{"formula": "BaGa₂GeTe₅", "sg": "Pm", "xc": "r2SCAN meta-GGA", "formation energy [eV per atom]": -0.59}
{"formula": "gamma-Y₂Si₂O₇", "sg": "P2₁/c", "case": "n-type carriers", "xc": "HSE06 with spin–orbit coupling", "Seebeck coefficient at 900 K (doping 1e+18 per cm³) [μV/K]": -555, "Seebeck coefficient at 900 K (doping 1e+19 per cm³) [μV/K]": -358, "Seebeck coefficient at 900 K (doping 1e+20 per cm³) [μV/K]": -175, "Seebeck coefficient at 900 K (doping 1e+21 per cm³) [μV/K]": -63}
{"formula": "BaVC", "sg": "P2/c", "xc": "r2SCAN meta-GGA", "volume [Å³ per atom]": 26.6}
{"formula": "cubic pyrochlore Cd₂Re₂O₇", "xc": "vdW-DF2", "calculated band gap [eV]": 0.00, "experimental value": "band gap = 0 eV (pyrochlore, a metal, no gap)"}
{"formula": "LaYNi₂Au", "sg": "Amm2", "case": "1 + 1 superlattice", "xc": "DFT (PBEsol)", "calculated band gap [eV]": 0.00}
{"formula": "yavapaiite-type BaGe(PO₄)₂", "xc": "r2SCAN meta-GGA", "field gradient Vzz (Ba) [×10²¹ V/m²]": -11.6, "field gradient's asymmetry (Ba)": 0.23, "quadrupole coupling size (Ba) [MHz]": 66.2, "highest NQR line (Ba) [MHz]": 33.4, "field gradient Vzz (Ge) [×10²¹ V/m²]": -2.63, "field gradient's asymmetry (Ge)": 0.55}
{"formula": "AlP(110) [F4̄3m] deposited on Ba₃V₂O₈(011̄5) [R3̄m]", "xc": "r2SCAN+rVV10", "work of separation [J/m²]": 1.17, "shortest distance across [Å]": 1.83, "interface dipole [eV]": 1.93}
{"formula": "LaEuTe₂", "sg": "R3̄m", "xc": "r2SCAN+rVV10", "resistivity times mean free path along worst axis [×10⁻¹⁶ Ω m²]": 27.8}
{"formula": "Cu₁₅Ga₄Si", "sg": "P4/mmm", "xc": "r2SCAN meta-GGA", "width of hyperbolic range [eV]": 0.00, "mean interband ε2 from 800 to 2500 nm": 18}
{"formula": "NaLaTa₂O₆", "sg": "Fm3̄m", "xc": "r2SCAN+rVV10", "density of states within about 0.2 eV of the Fermi level [states/eV per atom]": 0.283}
{"formula": "Bi4Te3Se3", "sg": "R3m", "xc": "r2SCAN+rVV10", "elastic constant (C11) [GPa]": 78.3, "elastic constant (C12) [GPa]": 20.9, "elastic constant (C13) [GPa]": 18.6, "elastic constant (C33) [GPa]": 33.7, "elastic constant (C44) [GPa]": 17.6, "elastic constant (C14) [GPa]": 9.1}
{"formula": "Y₂₃Ir₂₀", "sg": "R3̄m", "xc": "r2SCAN meta-GGA", "elongation of the equilibrium shape": 1, "flatness of the equilibrium shape": 1.41, "share of the equilibrium shape on its main form of face [%]": 38, "mean surface energy of the equilibrium shape [J/m²]": 1.32, "formation energy of a 5 nm particle [eV per atom]": -0.636, "sphericity of the equilibrium shape": 0.89}
{"formula": "TaMoCo₄", "sg": "P3̄m1", "xc": "r2SCAN meta-GGA", "quadrupole coupling size (Mo) [MHz]": 0.443, "highest NQR line (Mo) [MHz]": 0.133}
{"formula": "La₃NiC₄", "sg": "C2/m", "xc": "r2SCAN meta-GGA", "interband ε2 (3 eV)": 6.9, "interband ε2 (5 eV)": 5.2}
{"formula": "Li2CdGeSe4", "sg": "I-42m", "xc": "r2SCAN meta-GGA", "hole mass (harmonic mean over directions) [m_e]": 0.735}
{"formula": "La₃Si₂O", "sg": "C2/c", "xc": "r2SCAN meta-GGA", "net magnetic moment [μB per atom]": 0.00}
{"formula": "BaSr₂F₆", "sg": "I4/mmm", "xc": "r2SCAN meta-GGA", "isochoric specific heat at 298 K [J/(g K)]": 0.482}
{"formula": "Hf₂Mo₂CN₂", "sg": "Imm2", "case": "on the lattice of Hf2Nb2CN2", "xc": "DFT (PBEsol)", "lowest optical phonon at the zone centre (negative if imaginary) [cm⁻¹]": 64.18}
{"formula": "VO₂(B)", "xc": "HSE06 hybrid DFT", "calculated least direct gap [eV]": 1.76, "density [g/cm³]": 4.07, "energy above competing phases [meV/atom]": -28, "experimental value": "density = 4.05 g/cm³ (VO2(B))"}
{"formula": "K₂InPuCl₆", "sg": "P2₁/c", "xc": "r2SCAN+rVV10", "distance to the next valence band of its spin [eV]": 0.00, "distance to the valence top of the other spin [eV]": 0.92}
{"formula": "SrY₄S₆", "sg": "Cmcm", "xc": "r2SCAN meta-GGA", "colour CIELAB (L*)": 45, "colour CIELAB (a*)": 16, "colour CIELAB (b*)": 3, "colour CIELAB (C*)": 17}
{"formula": "FeB₄", "sg": "Pnnm", "xc": "r2SCAN meta-GGA", "bulk modulus [GPa]": 283, "experimental value": "bulk modulus = 252 GPa (orthorhombic Pnnm, 300 K, single crystal X-ray diffraction in diamond anvil cell)"}
{"formula": "trigonal Se", "sg": "P3121", "case": "at 4 GPa", "xc": "r2SCAN+D3(BJ)", "lowest optical phonon at the zone centre (negative if imaginary) [cm⁻¹]": 139.1, "mean lattice thermal conductivity at 300 K [W/(m K)]": 4.603, "lattice thermal conductivity across the c axis at 300 K [W/(m K)]": 2.952, "lattice thermal conductivity along the c axis at 300 K [W/(m K)]": 7.904, "mean lattice thermal conductivity at 300 K with a single isotope of each element [W/(m K)]": 4.718, "experimental value": "Se (P3121) at ambient pressure: thermal conductivity = 0.0137 W/(cm K) (in the basal plane, 273.2 K), thermal conductivity = 4.5 W/(m K) (along c, 300 K); Se (hexagonal, P3121) at ambient pressure: thermal conductivity = 0.02 W/(cm K) (300 K)"}
{"formula": "Cs₂NaBi", "sg": "P6₃/mmc", "case": "temperature: 300", "xc": "Boltzmann equation in PET-MAD, on a structure that the potential relaxed and DFT didn't", "mean lattice thermal conductivity at 300 K by the Boltzmann equation in a learned potential [W/(m K)]": 0.84, "lattice thermal conductivity in its best direction at 300 K by the Boltzmann equation in a learned potential [W/(m K)]": 0.87, "lattice thermal conductivity in its worst direction at 300 K by the Boltzmann equation in a learned potential [W/(m K)]": 0.78, "ratio of the best direction's lattice thermal conductivity to the worst's at 300 K by the Boltzmann equation in a learned potential": 1.11, "mean lattice thermal conductivity with one isotope of each element at 300 K by the Boltzmann equation in a learned potential [W/(m K)]": 0.84, "mean width of the phonons, as a share of their frequency, at 300 K by the Boltzmann equation in a learned potential [%]": 2.15}
{"formula": "MnZrO3", "sg": "R-3", "xc": "r2SCAN+U", "elastic constant (C15) [GPa]": -4.4}
{"formula": "ScNiIrZn", "sg": "Pmmm", "xc": "r2SCAN meta-GGA", "nearest neighbours (Ni–Zn) [Å]": 2.66, "nearest neighbours (Sc–Ir) [Å]": 2.66}
{"formula": "MgTiZn", "sg": "P4/nmm", "xc": "DFT (PBEsol)", "density of states within about 0.2 eV of the Fermi level [states/eV per atom]": 0.686, "shear modulus (Hill average) [GPa]": 42.86, "Young's modulus (Hill average) [GPa]": 106.7, "elastic constant C11 [GPa]": 99.17, "elastic constant C12 [GPa]": 56.33, "elastic constant C13 [GPa]": 52.39}
{"formula": "C₄H₄Br₂O₂", "sg": "Pbca", "xc": "r2SCAN+rVV10", "electrons per atom (filled shells, Br 4p)": 5.0, "band centre from the valence band top (filled shells, Br 4p) [eV]": -1.86}
{"formula": "W₃Nb₂MoRu₃Ni₃", "sg": "P1̄", "xc": "DFT (PBEsol)", "bulk modulus [GPa]": 277}
{"formula": "GaAlS₂Se", "sg": "Cm", "xc": "DFT (PBEsol)", "formation energy [eV per atom]": -0.80}
{"formula": "Y₂AgAl", "sg": "P4/mmm", "xc": "r2SCAN meta-GGA", "remark": "metallic, and in good metals electrons carry most of the heat", "bulk over shear modulus": 1.91, "longitudinal sound speed [km/s]": 4.62, "transverse sound speed [km/s]": 2.57, "mean sound speed [km/s]": 2.86, "Debye temperature [K]": 296, "minimum lattice thermal conductivity [W/(m K)]": 0.66}
{"formula": "GeSe", "sg": "R3m", "xc": "r2SCAN meta-GGA", "electron Frohlich coupling": 0.292, "electron polaron binding [meV]": 6.7, "electron polaron mass [m_e]": 0.25, "hole Frohlich coupling": 0.321, "hole polaron binding [meV]": 7.3, "hole polaron mass [m_e]": 0.29}